Computed values

the barium iron tantalum oxide Ba2FeTaO6 in Fm-3m, #225 was studied in r²SCAN+U, where its calculated minimum direct band gap equals 2.54 eV.

Within B3LYP, In3GaTe2Se2 in P3m1, #156 is found to have a calculated E_g (direct) of 1.004 eV.

Within DFT (LDA), CaF2 in Fm-3m (remark: without LO-TO splitting) is found to have a highest-frequency Γ mode without LO–TO splitting of 343 cm-1. In experiments on it, the highest zone-centre phonon is 320 cm⁻¹ (fluorite, Raman spectroscopy).

Within r²SCAN+U, InCrO3 in R3c is found to have a formation energy of -2.11 eV atom⁻¹.

Within optB86b-vdW, Tl2SnGeI6 in R3, #146 is found to have a D_calc of 5.47 g/cm3 and a decomposition energy (negative if stable) of 53 meV atom⁻¹.

Within hybrid DFT (HSE06), HfTi2N3Cl3 in Pmmn is found to have a calculated minimum direct band gap of 1.97 eV.

Within DFT (r2SCAN), the vanadium tungsten germanide VWGe4 in P4/mmm, #123 is found to have a c-axis resistivity–mean free path product of 41.21 10⁻¹⁶ Ω m².

Ca5Sb2O2 in P4/mmm, #123 (carriers: both) was studied in HSE06 with spin-orbit coupling where it matters, where its conduction-band effective mass equals 0.26 m_0.